Calculated properties

compound & symmetry & theory & max abs(m) in Cr atomic spheres [Bohr magnetons] & experiment \\
\hline
orthorhombic ScCrO$_3$ (scandium chromite) & No. 62 & HSE06 & 2.39 & ordered moment = 2.7 μB (for Cr, 1.5 K, neutron powder diffraction) \\